First-principles data

formula; space group; case; observed; theory; remark; result
InGaAs₂ covered by Zr₀.₇Mg₀.₃O₁.₇; -; -; -; dielectric-dependent PBE0; "a learned potential made the glass; this method failed its lab check"; calculated insulator bandgap E_g 5.719 eV
Sc2Hf3TiN6; C2/m; -; -; r2SCAN; -; "distance between the nearest hafnium and nitrogen atoms 2.21 Å; distance between the nearest scandium and nitrogen atoms 2.23 Å; distance between the nearest titanium and nitrogen atoms 2.23 Å"
RbSn4S8; C2/m; -; -; r2SCAN+rVV10; -; "lightness in the CIE L*a*b* color space 48; a* (CIELAB colour) -1; yellowness (b*) -8; CIELAB chroma C* 8"
Ba₂HfS₂Se₂; I4/mmm; +1.2% biaxial strain in the (001) plane; -; rVV10+SOC; -; calculated lowest direct band-gap energy E_dir 0.636 eV
filled beta-cristobalite-type CsTaN₂; -; -; band gap = 2.2 eV (powder, diffuse reflectance); TASK; -; calculated lowest direct band-gap energy E_dir 2.904 eV
Ti₂V₃Al₂; C2/m; -; -; r2SCAN; -; "electric field gradient V_zz at Ti -1.58 ×10²¹ V/m²; Ti-site field-gradient asymmetry parameter 0.92; absolute value of eQV_zz/h at the titanium nucleus 9.46 MHz; highest pure quadrupole resonance frequency of titanium 1.84 MHz; electric field gradient V_zz at Al 1.02 ×10²¹ V/m²; Al-site field-gradient asymmetry parameter 0.58"
FeNi2Rh5; I4/mmm; -; -; r2SCAN; -; "electric field gradient V_zz at Fe -0.96 ×10²¹ V/m²; Fe-site field-gradient asymmetry parameter 0.00; electric field gradient V_zz at Ni -1.62 ×10²¹ V/m²; Ni-site field-gradient asymmetry parameter 0.00; absolute value of eQV_zz/h at the nickel nucleus 6.35 MHz; highest pure quadrupole resonance frequency of nickel 3.18 MHz"
Cs2RhOCl5; Cmcm; -; -; r2SCAN+rVV10; -; Curie-Weiss temperature θ_CW -6.5 K
LiPuI₃; P2₁/m; -; -; HSE06; -; calculated lowest direct bandgap 0.47 eV
BiInSi₂Te₆; R3; -; -; r2SCAN+rVV10; -; bulk modulus K 25 GPa
La₂Au₄SnSb; P3̄m1; -; -; r2SCAN; -; "electric field gradient V_zz at Sb -22.3 ×10²¹ V/m²; Sb-site field-gradient asymmetry parameter 0.00; absolute value of eQV_zz/h at the antimony nucleus 293 MHz; highest pure quadrupole resonance frequency of antimony 87.8 MHz"
Rh₂Cu₂Zn₃ (0001); R3̄m; 6.0 Å film; -; r2SCAN; -; "nearest-neighbor distance averaged over all atoms 2.438 Å; height difference between the highest and lowest nuclei in the film 4.734 Å; minimum nearest-neighbour distance 2.367 Å"